Simulation summary

crystal & space group & method & volume [Å³ per atom] & experiment \\
\hline
tetragonal sodium iron arsenide & No. 129 & PBEsol & 17.2 & - \\
rhombohedral Si3 Sn1 & No. 160 & r²SCAN & 23.5 & - \\
rutile germanium dioxide & No. 136 & HSE06 & 9.3 & volume = 9.26 Å³/atom (diffraction) \\
Ba7Sr & Cmmm & r²SCAN & 63.9 & - \\
tetragonal Bi1 I2 Na1 Sr1 & No. 129 & r2SCAN+rVV10 & 36.0 & - \\
orthorhombic Co3 Na1 S5 & No. 63 & r²SCAN & 15.2 & - \\
KZn2ScTe4 & P-3m1 & r²SCAN & 30.8 & - \\
Ca2BeSi2O7 & P-421m & r²SCAN & 11.4 & volume = 11.50 Å³/atom (diffraction) \\
germanium & - & r²SCAN & 22.9 & volume = 22.64 Å³/atom (298 K, diffraction) \\
Ba4Hg & Immm & r2SCAN+rVV10 & 52.0 & - \\
cubic Po3 Sn4 Te1 & No. 221 & r²SCAN & 34.0 & - \\
CrV2O7 & C2/m & r²SCAN & 13.4 & - \\
calcite (calcium carbonate) & - & PBE+D3(BJ) & 12.4 & volume = 12.27 Å³/atom (diffraction) \\
monoclinic H3 Mn2 Mo2 Na1 O10 & No. 12 & r2SCAN+rVV10 & 11.5 & - \\
orthorhombic Fr2 Po1 Se4 & No. 63 & r2SCAN+rVV10 & 37.2 & - \\
gallium phosphide & - & PET-OMAD-S (machine-learned potential) & 20.1 & volume = 20.24 Å³/atom (diffraction) \\